DFT results

formula, space group, case, theory, remark, result, measured
Ag2NiO2 (11-2) surface, C2/m, AgO termination above Ni, r²SCAN, -, displacement of surface silver atoms away from the middle of the slab 0.07 Å; displacement of surface oxygen atoms away from the middle of the slab -0.03 Å, -
Bi2SnTe4, R-3m, -, HSE, -, calculated energy band gap 0.8 eV, -
VPt, P4/mmm, -, r²SCAN, -, volume per atom 14 Å3/atom, volume 14.08 Å³/atom (diffraction)
CoNiAlSi2, P2/m, "SL with (m, n) = (1, 1)", GGA-PBEsol, -, volume per atom 12 Å3/atom, -
Cu2HgSnTeS3, Cm, at 300 K, r²SCAN, -, "a-axis phonon thermal conductivity κ_ph 1.5 W/m·K; κ_L,b 1.7 W/m·K; lattice thermal conductivity along the c axis 1.3 W/m·K", -
AuSn, Fm-3m, -, r²SCAN, "metallic, and in good metals electrons carry most of the heat", B/G 7.04; speed of longitudinal sound waves 2.93 km s⁻¹; v_t 1.01 km s⁻¹; average elastic wave velocity v_m 1.15 km s⁻¹; θ_D 120 K; amorphous limit of the lattice thermal conductivity 0.34 W/m·K, -
InGa3, Fm-3m, -, r²SCAN, -, E_f 0.2 eV/atom, -
SrOsO3, C2/m, -, r²SCAN, -, electron effective mass 3.10 m0, -
Ti2RuCu, P4/mmm, -, r²SCAN, -, interband ε_2 averaged over 800–2500 nm 29, -
I4/mcm Cr5B3(101) on F-43m CdS(110), -, -, r2SCAN+rVV10, this method failed a lab check: work of separation, work of separation (WoS) 2.25 J/m2, -
NaZnP, P4/nmm, native phosphorus interstitial (P_i), r2SCAN with HSE06 band edges, -, "no-phonon line energy for hole trapping by the defect in charge state 0 1.19 eV; reorganization energy for hole capture by the q = 0 defect 0.63 eV; average phonon energy for hole capture in charge state 0 24 meV; lower bound to the Huang-Rhys S factor for hole capture at a centre in charge state 0 25.8; classical activation barrier to radiationless hole capture at a centre of charge 0 0.13 eV; E_em (radiative h⁺ capture, initial charge 0) 0.56 eV", -
NaO, Immm, -, GGA-PBEsol, -, transverse elastic wave velocity in the polycrystal 3.235 km s⁻¹; Debye temperature derived from elastic moduli 454.7 K, -
HfC3, P-3, -, r²SCAN, -, E_f -0.3 eV/atom, -
pseudo-hollandite TlCr5Se8, -, -, r²SCAN, -, E_f -0.8 eV/atom, -
PdNb2S6, C2/m, -, r2SCAN+rVV10, -, unit-cell edge length a 11.89 Å; lattice constant b 3.278 Å; cell parameter along the c axis 9.973 Å, -
YBO2Se, Cmc21, -, TASK, -, electron effective mass 1.78 m0, -
Ca3Mn2Cu2Sb4, P-3m1, -, r²SCAN, -, G-modulus 33.7 GPa; Young modulus 83.5 GPa; Poisson's ratio 0.24; mass per unit volume 5.17 g/cm3; bulk modulus B 51.4 GPa; elastic anisotropy (universal index) 0.22, -
YCu3S3, P-31m, at 300 K, r²SCAN, -, median MFP of heat-carrying phonons 19 nm; median phonon group velocity (heat-carrying modes) 2.5 km s⁻¹; median relaxation time of heat-carrying phonons 7.5 ps, -
InAlSb2, I-42d, -, r²SCAN, -, r²SCAN energy gap without spin-orbit interaction 1.10 eV, -
NbW2Mo5, I4/mmm, "neutral niobium vacancy defect (v_Nb), 32-atom cell, chemical potentials of the pure elements", MACE-MPA-0 (machine-learned potential), -, formation enthalpy 3.8 eV, -
ZrTiS4Br3Cl, P1, -, HSE06+D3(BJ), -, directionally averaged hole effective mass (harmonic mean) 1.534 m0; G_VRH 16.25 GPa; aggregate Young's modulus Y (VRH) 40.64 GPa; ω_max(Γ) of the simulation cell 597.1 cm-1; energy relative to the composition-weighted average of Zr2S4Br3Cl and Ti2S4Br3Cl in their P1 forms 5.109 meV per atom; Poisson's ratio from the Hill-averaged bulk and shear moduli 0.250, -
melt-quenched amorphous La2Si2O7, -, iron substituting for silicon (Fe_Si), HSE, this method missed its lab check; a learned potential made the glass; only 2 of 6 sites gave a value, "std. dev. over sites, vertical level vs. VBM, 0 → +1 0.10 eV; std. dev. over sites, vertical level vs. VBM, -2 → -3 0.39 eV", -
Ca4MgPt, F-43m, -, r²SCAN, -, nearest-neighbour Ca–Pt distance 2.92 Å; shortest Mg–Mg distance 3.14 Å; nearest-neighbour Ca–Mg distance 3.53 Å, -
melt-quenched amorphous Si26.8Al8.5O61.5N3.2, -, -, r2SCAN+rVV10, a learned potential made the glass, mean Born effective charge of aluminum 2.65 e; mean Born effective charge of nitrogen -1.94 e; mean Born effective charge of oxygen -1.65 e; mean Born effective charge of silicon 3.17 e, -
monoclinic HfO2, P21/c, complex of scandium substituting for hafnium and zirconium substituting for hafnium (Sc_Hf–Zr_Hf), HSE, -, net spin magnetic moment m_s at defect charge +1 2 μ_B; net spin magnetic moment m_s at defect charge 0 1 μ_B; net spin magnetic moment m_s at defect charge -1 0 μ_B, -
MgAl2B6, P6/mmm, -, r²SCAN, -, volume per atom 9 Å3/atom, -
Cu4InSb, F-43m, -, r²SCAN, -, shortest Cu–Cu distance 2.53 Å; nearest-neighbour Cu–In distance 2.97 Å; nearest-neighbour Cu–Sb distance 2.97 Å, -
Ca2TiSnSi2O10, P-1, electrons, HSE06+SOC, -, 300 K Seebeck coefficient when doped to 1e+18 carriers per cubic centimeter -752 μV/K; 300 K Seebeck coefficient when doped to 1e+19 carriers per cubic centimeter -554 μV/K; 300 K Seebeck coefficient when doped to 1e+20 carriers per cubic centimeter -355 μV/K; 300 K Seebeck coefficient when doped to 1e+21 carriers per cubic centimeter -149 μV/K, -
TiNb2O6, P321, -, r2SCAN+DMFT at 600 K, -, "magnetic-ion character at the poorer band edge in DMFT, set to 0 if gapless or if a wide band determines the gap 0.00 %", -
Cs8HfMo6O24, C2/m, -, r²SCAN, -, mean Cs Bader volume 34.6 Å³; mean Hf Bader volume 10.2 Å³; mean Mo Bader volume 11.4 Å³; mean O Bader volume 18.5 Å³, -
4H-SiC, -, complex of germanium substituting for silicon and phosphorus substituting for silicon (Ge_Si–P_Si), r²SCAN, -, E_bind (positive if bound) for (Ge_Si-P_Si)^+1 formed from Ge_Si^0 + P_Si^+1 0.03 eV, -
MgHg2CdS4, I-42m, -, r2SCAN+SOC, "The undoped crystal's own electrons and holes change the coefficient by 10 μV/K or more up to 10¹⁸ per cm³ at 900 K, and the second set's often at heavier doping and lower temperature too. Those values hang on the gap, and on giving electrons and holes the same relaxation time. r2SCAN usually makes a gap too narrow. HSE06 gives these bands a gap of 1.74 eV", equilibrium electron-hole pair density of the undoped crystal at 600 K 4.4e+14 cm⁻³; equilibrium electron-hole pair density of the undoped crystal at 900 K 3.7e+16 cm⁻³, -